## In$_2$AsSb [P-4m2]
DFT (PBE) results
volume per atom: 32.7 Å3/atom

## Fe$_5$AlSi$_4$ [P2$_1$2$_1$2$_1$]
DFT (r2SCAN) results
maximum on-site magnetic moment: 1.56 μB
saturation magnetisation μ_0M_s: 0.67 T
magnitude of the spin polarization at the Fermi level: 69 %
energy of the lowest non-ferromagnetic order relative to the ferromagnetic state: 19 meV per magnetic atom

## alpha-plumbic oxide [Pbcn]
r2SCAN+rVV10 results
net spin moment: 0.00 μB/atom

## columbium [Im-3m]
DFT (PBEsol) results
a: 3.267 Å
theoretical density: 8.846 g cm⁻³
average nearest-neighbor distance ⟨d$_{NN}$⟩: 2.830 Å
observed: a = 3.301 Å (bcc, 298 K), density = 8.58 g/cm³ (bcc, 293 K, X-ray diffraction)

## Li$_5$I$_2$Br$_3$ [C2/m]
r2SCAN, of the electrons alone results
double refraction: 0.012
index of refraction (n): 1.868

## B1 lithium fluoride
DFT (PBEsol) results
remark: without LO-TO splitting
highest optical phonon frequency at Γ: 315 cm^-1
observed: highest zone-centre phonon = 305.2 cm⁻¹

## indium(II) telluride, freestanding sheet
hybrid DFT (HSE06) results
calculated min. direct gap: 2.389 eV

## rock-salt nickelous oxide
r2SCAN+U results
volume per atom: 9.2 Å3/atom
observed: volume = 9.08 Å³/atom (diffraction)

## CuIn$_5$Se$_8$ [P-42m]
r2SCAN+rVV10 results
net spin moment: 0.00 μB/atom

## orthorhombic cadmium diphosphide, (010) slab, 5.5 Å film
HSE06@PBE results
calculated min. direct gap: 1.569 eV
observed: bulk CdP2 (P43212): band gap = 2.02 eV (single crystal, 293 K)

## ZnIn$_2$TeS$_3$ [P2/m], (001) slab
HSE06, as a correction to r2SCAN+rVV10 results
E$_{vac}$ − E$_{VBM}$ (HSE06): 6.17 eV

## CdBrI [P-4m2]
DFT-LDA results
arithmetic mean of the Voigt and Reuss shear moduli: 6.71 GPa
Young's modulus E in the Hill approximation: 18.31 GPa
elastic stiffness coefficient c$_{11}$: 41.78 GPa
elastic stiffness coefficient c$_{12}$: 12.25 GPa
elastic stiffness coefficient c$_{13}$: 19.32 GPa

## Na2RuNbO6 [P21/c]
DFT (r2SCAN) results
saturation magnetisation μ_0M_s: 0.00 T

## Cs$_4$PtAu$_2$ [I-42d]
DFT (r2SCAN) results
theoretical density: 6.33 g cm⁻³
energy relative to competing phases: 40 meV per atom
energy of cohesion: 2.42 eV per atom

## Co$_2$VO$_4$ [I4$_1$/amd]
r2SCAN+U+rVV10 results
maximum on-site magnetic moment: 2.58 μB
saturation magnetisation μ_0M_s: 0.80 T
energy of the lowest non-ferromagnetic order relative to the ferromagnetic state: -23 meV per magnetic atom
observed: Co2VO4 (spinel, Fd-3m): saturation moment per atom = 0.03 μB

## germanium(II) fluoride [P2$_1$2$_1$2$_1$]
DFT (r2SCAN) results
conduction-band effective mass: 1.25 m_e

## LaRhGe$_3$ [I4mm]
DFT (PBEsol) results
phonon contribution to the basal-plane electrical resistivity at room temperature: 24.33 μΩ-cm
phonon contribution to the c-axis resistivity at room temperature: 22.86 μΩ-cm
electron-phonon coupling strength λ: 0.335
electron mean free path (EMFP) at room temperature: 8.729 nm
observed: electron–phonon coupling constant = 0.34 (body-centred tetragonal, non-centrosymmetric, single crystal, by McMillan's formula, specific heat with McMillan inversion)

## zinc-blende beryllium telluride, at 4 GPa
PET-OMAD-S (machine-learned potential) results
bulk modulus B$_0$: 74 GPa
observed: BeTe (F-43m) at ambient pressure: bulk modulus = 66.8 GPa

## Ag$_2$ReI$_6$ [P-62m]
r2SCAN+rVV10 results
volume per atom: 33.1 Å3/atom

## NbTaW$_2$ [Cmm2]
DFT (PBEsol) results
Poisson's ratio ν$_H$ in the Hill approximation: 0.335
polycrystalline longitudinal elastic wave velocity v$_l$: 4.840 km/s
transverse sound velocity v$_t$ of the polycrystalline aggregate: 2.409 km/s
Debye temperature (elastic): 316.1 K

## LiBiCl$_4$ [Cmmm]
r2SCAN+rVV10 results
volume per atom: 25.8 Å3/atom

## PaPtGe [P63mc]
DFT (r2SCAN) results
theoretical density: 13.44 g cm⁻³
energy of cohesion: 6.24 eV per atom
N(E$_F$): 0.308 per eV per atom

## osmium [P6$_3$/mmc]
DFT (r2SCAN) results
density of states within about 0.2 eV of the Fermi energy: 0.573 states/eV per atom
direction-averaged ω$_p$: 8.617 eV
basal-plane Drude plasma energy ħω_p: 8.093 eV
c-axis Drude plasma frequency: 9.579 eV
orientationally averaged ρλ figure of merit: 5.587 10⁻¹⁶ Ω m²
ab-plane ρ × λ: 6.509 10⁻¹⁶ Ω m²

## NaMn$_2$FeO$_4$ [I-42m]
DFT (r2SCAN) results
calculated direct band gap: 1.29 eV